Calculated properties

[r2SCAN meta-GGA] SnNiBa [P2₁/c, No. 14]: interband imaginary permittivity ε″ at 3 eV = 8.6, interband imaginary permittivity ε″ at 5 eV = 5.9
[DFT (PBEsol)] K₅H₄F [R3̄m, No. 166], +1.2% shear strain between [0001] and [11-20]: lowest q = 0 optical phonon frequency ν_opt (minus sign if imaginary) = 49.84 cm^-1
[r2SCAN meta-GGA] CrAgF₇(010) surface [Pnma, No. 62], 2 F termination above AgCrF₃: surface formation energy = 0.1 J/m²
[r2SCAN+rVV10] C₂₄H₃₈N₂O₄ [P1̄, No. 2]: zz component of the N electric-field-gradient tensor in its principal axis system = 3.16 ×10²¹ V/m², asymmetry parameter of the electric field gradient at N = 0.95, abs(CQ) for N = 1.56 MHz, N NQR frequency ν_NQR (highest line) = 1.54 MHz
[r2SCAN with spin–orbit coupling] Ca(OH)Br [C2/m]: valence-band spin splitting Δv = 0.00 meV, linear spin-splitting coefficient for holes = 0.00 eV Å, CB spin splitting = 0.00 meV, spin-splitting parameter α of the conduction band = 0.00 eV Å
[HSE06+D3] BaOCl [C2/m, No. 12]: lowest q = 0 optical phonon frequency ν_opt (minus sign if imaginary) = 70.62 cm^-1
[r2SCAN+rVV10 and r2SCAN] monoclinic K₂TeBr₆ [P2₁/c, No. 14]: Fröhlich coupling constant α for electrons = 2.67, stabilisation energy of the electron polaron = 58 meV, electron polaron mass = 1.2 m_e, hole Fröhlich parameter αh = 4.59, polaron binding energy Ep (holes) = 102 meV, average LO phonon energy = 21 meV
[HSE06 hybrid DFT] CsKAgSb [P21/m]: minimum first-shell distance around Cs = 3.811 angstrom, d_max from Cs to its first coordination shell = 4.250 angstrom
[PET-OMAD-S (machine-learned potential)] Al₃GaB₂Sb₆ [P3m1, No. 156]: ΔHf = 0.2 eV per atom
[the bands' velocities (r2SCAN, with PBEsol's spin-orbit correction)] Re₂VTa₂ [Cmcm, No. 63]: r2SCAN plasma energy including any spin-orbit correction = 4.48 eV
[r2SCAN+rVV10 with HSE06 band edges] Fm3̄m Rb₂O (110)/F4̄3m InSb (110) stack: valence band offset of the film with respect to the substrate = -1.94 eV, conduction band offset of the film with respect to the substrate = 0.720 eV
[r2SCAN+rVV10] CdBaSiSe₄ [Ama2, No. 40]: effective mass of electrons along the crystallographic c axis = 0.48 m_e, electron effective mass along a = 0.50 m_e, electron effective mass along [010] = 0.59 m_e
[r2SCAN meta-GGA] PtCaP [P2₁3, No. 198]: average net Bader charge per Ca atom = 1.43 e, average net Bader charge per Pt atom = -0.93 e, average net Bader charge per P atom = -0.50 e
[HSE06 hybrid DFT] Ca₁.₁₂₅Sr₁.₈₇₅SiO [Pnma, No. 62], chemically disordered alloy: computed VBM–CBM gap = 0.6 eV
[HSE06 hybrid DFT] ε-Fe, +1% uniaxial strain along [1-100]: cell volume per atom = 10 Å^3/atom [observed: unstrained Fe (Im-3m): volume = 11.76 Å³/atom (298 K, diffraction)]
[r2SCAN+rVV10] Cd₅PoS₄ [I4̄m2, No. 119]: effective mass of electrons = 0.09 m_e
[r2SCAN meta-GGA] Cu2GaS3 [Imm2]: bandwidth of hyperbolic dispersion = 0.01 eV, ⟨ε2^inter⟩ (800–2500 nm) = 5.5
[r2SCAN+rVV10] C₁₇H₁₆ClCuN₃O₂ [P2₁, No. 4]: computed VBM–CBM gap = 1.5 eV
[r2SCAN meta-GGA] Ga₄In₃Mg [C2/m, No. 12]: mean Bader basin volume V_Bader of Mg = 7.7 Å^3, mean Bader basin volume V_Bader of In = 26.8 Å^3, mean Bader basin volume V_Bader of Ga = 22.0 Å^3
[PBEsol+D3] Li2BeSnTe4 [I-4]: computed VBM–CBM gap = 1.0 eV
[rSCAN] VZrCSi [P3̄m1, No. 164]: electronic density of states near the Fermi level (within about 0.2 eV) = 0.407 states/eV per atom
[an estimate of the branch point (r2SCAN)] Ge: charge neutrality level (CNL) measured from the top of the valence band = -0.32 eV
[DFT (PBEsol)] CaCrF6 [Fm-3m], on the lattice of CaTiF6: electronic density of states near the Fermi level (within about 0.2 eV) = 0.946 states/eV per atom, spin polarisation of the electronic states near the Fermi level = 100 %, maximum site-projected spin moment = 1.894 μ_B
[r2SCAN meta-GGA] In₅Gd₃O₁₂ [P3̄m1, No. 164]: G = 50 GPa, elastic modulus (E) = 136 GPa